La3PtIn11 [P4/mmm] | DFT-r2SCAN | calculated band gap E<sub>g</sub>: 0.0 eV
MgCsH<sub>3</sub> [R-3m] | DFT-HSE06 | calculated band gap E<sub>g</sub>: 3.7 eV
Ga<sub>3</sub>KO<sub>5</sub> [Pna2<sub>1</sub>] | DFT-HSE06 | calculated band gap E<sub>g</sub>: 4.1 eV
SnCu<sub>4</sub>SiS<sub>6</sub> [Cm], -3.6% biaxial strain in the (001) plane | DFT-HSE06 | calculated band gap E<sub>g</sub>: 1.4 eV [measured: unstrained Cu2Sn0.5Si0.5S3 (alloy, Cc): band gap 1.4 eV]
Co3Pd5 [P4/mmm], -3% biaxial strain in the (001) plane | DFT (LDA) | calculated band gap E<sub>g</sub>: 0.0 eV
TaKF<sub>6</sub> [Fm-3m] | DFT-HSE06 | calculated band gap E<sub>g</sub>: 8.8 eV
TaCo<sub>2</sub>Sr<sub>3</sub>O<sub>9</sub> [C2] | DFT-HSE06 | calculated band gap E<sub>g</sub>: 1.2 eV
HgPtTaLi [F-43m], on the lattice of LiTaPtZn | DFT (LDA) | calculated band gap E<sub>g</sub>: 1.2 eV
Ca2ZrTiGe2O10 [P-1] | DFT-r2SCAN | calculated band gap E<sub>g</sub>: 3.6 eV
β-TeO<sub>3</sub> | DFT-HSE06 | calculated band gap E<sub>g</sub>: 3.1 eV [measured: band gap 3.1 eV (reanalysis of a published diffuse reflectance spectrum)]
AmSb3O9 [Cmcm] | DFT-HSE06 | calculated band gap E<sub>g</sub>: 3.0 eV
InAuMg [F-43m], on the lattice of MgPtIn | DFT-PBEsol | calculated band gap E<sub>g</sub>: 0.0 eV
CoNiS<sub>4</sub> [P2/m] | r2SCAN+rVV10 | calculated band gap E<sub>g</sub>: 0.0 eV
Rb2Sc2F4Br3Cl [I4mm] | DFT-r2SCAN | calculated band gap E<sub>g</sub>: 4.0 eV
Cd<sub>3</sub>Te<sub>2</sub>S [Cmc2<sub>1</sub>] | DFT-r2SCAN | calculated band gap E<sub>g</sub>: 1.3 eV
AuCl3 [P21/c], at 4 GPa | HSE06+D3 | calculated band gap E<sub>g</sub>: 2.3 eV